First-principles data

Calculations on TiWC in P3m1, trigonal with DFT-PBEsol yield a single-crystal elastic constant C13 of 134.1 GPa, a single-crystal elastic constant C33 of 485.4 GPa, a single-crystal elastic constant C44 of 103.6 GPa, a Drude plasma energy ħω_p averaged over directions of 1.719 eV, an ab-plane unscreened plasma frequency of 1.604 eV and a c-axis unscreened plasma energy of 1.928 eV.
With DFT (r2SCAN), we obtain for NbCo2Al in P4/mmm, tetragonal a single-crystal elastic constant C13 of 152.3 GPa, a single-crystal elastic constant C33 of 329.3 GPa, a single-crystal elastic constant C44 of 124.1 GPa, a Drude plasma energy ħω_p averaged over directions of 5.457 eV, an ab-plane unscreened plasma frequency of 5.567 eV and a c-axis unscreened plasma energy of 5.230 eV.
With DFT (LDA), we obtain for LiSbTe2 in R-3m, rhombohedral a single-crystal elastic constant C13 of 24.64 GPa, a single-crystal elastic constant C33 of 55.68 GPa, a single-crystal elastic constant C44 of 24.73 GPa, a ν_VRH of 0.246, a polycrystalline longitudinal sound velocity of 3.415 km s⁻¹ and a transverse acoustic velocity vT in polycrystalline form of 1.982 km s⁻¹.
With DFT-PBEsol, we obtain for HfZrN2 in P4/mmm a single-crystal elastic constant C13 of 113.6 GPa, a single-crystal elastic constant C33 of 613.2 GPa, a single-crystal elastic constant C44 of 121.7 GPa, a Drude plasma energy ħω_p averaged over directions of 9.088 eV, an ab-plane unscreened plasma frequency of 9.075 eV and a c-axis unscreened plasma energy of 9.113 eV.
With PBE+D3, we obtain for MgHgS2 in P-4m2 a single-crystal elastic constant C13 of 54.40 GPa, a single-crystal elastic constant C33 of 62.56 GPa, a single-crystal elastic constant C44 of 21.66 GPa, a ν_VRH of 0.388, a polycrystalline longitudinal sound velocity of 3.997 km s⁻¹ and a transverse acoustic velocity vT in polycrystalline form of 1.707 km s⁻¹.
With DFT-PBEsol, we obtain for InGaN2 in P3m1 a single-crystal elastic constant C13 of 93.63 GPa, a single-crystal elastic constant C33 of 309.4 GPa, a single-crystal elastic constant C44 of 59.84 GPa, a ν_VRH of 0.301, an empirical Vickers hardness estimate of 10.77 GPa and a polycrystalline longitudinal sound velocity of 6.154 km s⁻¹.
Calculations on TiRuAgGa in I-4m2, tetragonal with DFT-PBEsol yield a single-crystal elastic constant C13 of 137.6 GPa, a single-crystal elastic constant C33 of 235.9 GPa, a single-crystal elastic constant C44 of 63.66 GPa, a Drude plasma energy ħω_p averaged over directions of 4.486 eV, an ab-plane unscreened plasma frequency of 4.652 eV and a c-axis unscreened plasma energy of 4.134 eV.
With DFT-PBEsol, we obtain for CuBr in P63mc a single-crystal elastic constant C13 of 41.88 GPa, a single-crystal elastic constant C33 of 88.56 GPa, a single-crystal elastic constant C44 of 10.78 GPa, a ν_VRH of 0.391, a polycrystalline longitudinal sound velocity of 3.615 km s⁻¹ and a transverse acoustic velocity vT in polycrystalline form of 1.530 km s⁻¹. Experiment gives CuBr (F-43m) a longitudinal speed of sound of 3.33 km/s (single crystal, low temperature, resonant Brillouin scattering).
With DFT-PBEsol, we obtain for hcp Mg a single-crystal elastic constant C13 of 20.71 GPa, a single-crystal elastic constant C33 of 69.50 GPa, a single-crystal elastic constant C44 of 18.72 GPa, a ν_VRH of 0.274, a polycrystalline longitudinal sound velocity of 6.019 km s⁻¹ and a transverse acoustic velocity vT in polycrystalline form of 3.357 km s⁻¹. Experiment gives it a C13 of 22 GPa (hexagonal, single crystal), a C33 of 61 GPa (hcp, single crystal, 298 K), a C44 of 16.4 GPa (experimental value quoted from the AIP Handbook), a Poisson's ratio of 0.28 (hcp, 298 K), a longitudinal speed of sound of 5770 m/s (mean value) and a transverse speed of sound of 3050 m/s (298 K, annealed).
Calculations on TaNbN in P3m1, trigonal with DFT-PBEsol yield a single-crystal elastic constant C13 of 201.5 GPa, a single-crystal elastic constant C33 of 447.5 GPa, a single-crystal elastic constant C44 of 121.1 GPa, a Drude plasma energy ħω_p averaged over directions of 5.969 eV, an ab-plane unscreened plasma frequency of 5.758 eV and a c-axis unscreened plasma energy of 6.370 eV.
Calculations on Li2ZrN2 in P-3m1, trigonal (+0.8% isotropic strain within the (0001) plane) with DFT-PBEsol yield a single-crystal elastic constant C13 of 56.43 GPa, a single-crystal elastic constant C33 of 204.7 GPa, a single-crystal elastic constant C44 of 106.8 GPa, a ΔE vs. the undeformed cell of 1.533 meV per atom, an average in-plane stress (σxx + σyy)/2 (tensile > 0) of 3.114 GPa and a ν_VRH of 0.164.
Calculations on AlBAs2 in R3m with DFT-PBEsol yield a single-crystal elastic constant C13 of 44.17 GPa, a single-crystal elastic constant C33 of 227.8 GPa, a single-crystal elastic constant C44 of 51.42 GPa, a ν_VRH of 0.229, an empirical Vickers hardness estimate of 9.041 GPa and a polycrystalline longitudinal sound velocity of 6.303 km s⁻¹.
Calculations on Ti2RuCu in P4/mmm, tetragonal with DFT (r2SCAN) yield a single-crystal elastic constant C13 of 138.1 GPa, a single-crystal elastic constant C33 of 224.6 GPa, a single-crystal elastic constant C44 of 70.49 GPa, a ν_VRH of 0.328, a polycrystalline longitudinal sound velocity of 6.016 km s⁻¹ and a transverse acoustic velocity vT in polycrystalline form of 3.043 km s⁻¹.
With DFT-PBEsol, we obtain for γ-MoC (at 5 GPa) a single-crystal elastic constant C13 of 195.5 GPa, a single-crystal elastic constant C33 of 932.6 GPa, a single-crystal elastic constant C44 of 286.7 GPa, a ν_VRH of 0.225, a polycrystalline longitudinal sound velocity of 9.153 km s⁻¹ and a transverse acoustic velocity vT in polycrystalline form of 5.453 km s⁻¹. In the lab, MoC (hexagonal) at ambient pressure shows a Poisson's ratio of 0.204.
With DFT (r2SCAN), we obtain for TiTaSi2 in R-3m, rhombohedral a single-crystal elastic constant C13 of 121.8 GPa, a single-crystal elastic constant C33 of 174.1 GPa, a single-crystal elastic constant C44 of 98.07 GPa, a Drude plasma energy ħω_p averaged over directions of 4.555 eV, an ab-plane unscreened plasma frequency of 4.647 eV and a c-axis unscreened plasma energy of 4.366 eV.
With DFT-PBEsol, we obtain for Ti2RuAl in P3m1, trigonal a single-crystal elastic constant C13 of 101.1 GPa, a single-crystal elastic constant C33 of 281.6 GPa, a single-crystal elastic constant C44 of 48.35 GPa, a Drude plasma energy ħω_p averaged over directions of 3.615 eV, an ab-plane unscreened plasma frequency of 4.113 eV and a c-axis unscreened plasma energy of 2.319 eV.
Calculations on CdZn2SSe2 in I-4m2, tetragonal with DFT-PBEsol yield a single-crystal elastic constant C13 of 54.82 GPa, a single-crystal elastic constant C33 of 86.06 GPa, a single-crystal elastic constant C44 of 31.49 GPa, a ν_VRH of 0.336, a polycrystalline longitudinal sound velocity of 4.305 km s⁻¹ and a transverse acoustic velocity vT in polycrystalline form of 2.142 km s⁻¹.
Calculations on In2AlP2Sb in I-4m2, tetragonal with DFT-PBEsol yield a single-crystal elastic constant C13 of 48.91 GPa, a single-crystal elastic constant C33 of 82.37 GPa, a single-crystal elastic constant C44 of 34.23 GPa, a ν_VRH of 0.301, an empirical Vickers hardness estimate of 4.319 GPa and a polycrystalline longitudinal sound velocity of 4.650 km s⁻¹.
With DFT-PBEsol, we obtain for HfTaCN in P4/mmm, tetragonal a single-crystal elastic constant C13 of 120.9 GPa, a single-crystal elastic constant C33 of 665.8 GPa, a single-crystal elastic constant C44 of 152.8 GPa, a ν_VRH of 0.236, a polycrystalline longitudinal sound velocity of 6.381 km s⁻¹ and a transverse acoustic velocity vT in polycrystalline form of 3.750 km s⁻¹.
With DFT-PBEsol, we obtain for Li2CN2 in I4/mmm (-1.5% biaxial strain in the (001) plane) a single-crystal elastic constant C13 of 46.62 GPa, a single-crystal elastic constant C33 of 155.3 GPa, a single-crystal elastic constant C44 of 6.07 GPa, a ΔE vs. the undeformed cell of 1.278 meV per atom, an average in-plane stress (σxx + σyy)/2 (tensile > 0) of -1.068 GPa and a ν_VRH of 0.373.
With DFT-PBEsol, we obtain for Al2PAs in R-3m, rhombohedral a single-crystal elastic constant C13 of 70.83 GPa, a single-crystal elastic constant C33 of 151.1 GPa, a single-crystal elastic constant C44 of 58.11 GPa, a ν_VRH of 0.286, a polycrystalline longitudinal sound velocity of 6.481 km s⁻¹ and a transverse acoustic velocity vT in polycrystalline form of 3.548 km s⁻¹.
With DFT-PBEsol, we obtain for InAl2PAs2 in I-4m2 a single-crystal elastic constant C13 of 54.80 GPa, a single-crystal elastic constant C33 of 99.54 GPa, a single-crystal elastic constant C44 of 45.97 GPa, a ν_VRH of 0.284, an empirical Vickers hardness estimate of 5.398 GPa and a polycrystalline longitudinal sound velocity of 5.382 km s⁻¹.
With DFT-PBEsol, we obtain for CuAu-ordered GaAlN2 in P-4m2 a single-crystal elastic constant C13 of 152.3 GPa, a single-crystal elastic constant C33 of 274.4 GPa, a single-crystal elastic constant C44 of 162.0 GPa, a ν_VRH of 0.259, an empirical Vickers hardness estimate of 16.83 GPa and a polycrystalline longitudinal sound velocity of 8.506 km s⁻¹.
Calculations on TaRuNiAl in P4mm, tetragonal with DFT (r2SCAN) yield a single-crystal elastic constant C13 of 198.8 GPa, a single-crystal elastic constant C33 of 258.0 GPa, a single-crystal elastic constant C44 of 84.98 GPa, a ν_VRH of 0.362, a polycrystalline longitudinal sound velocity of 5.150 km s⁻¹ and a transverse acoustic velocity vT in polycrystalline form of 2.395 km s⁻¹.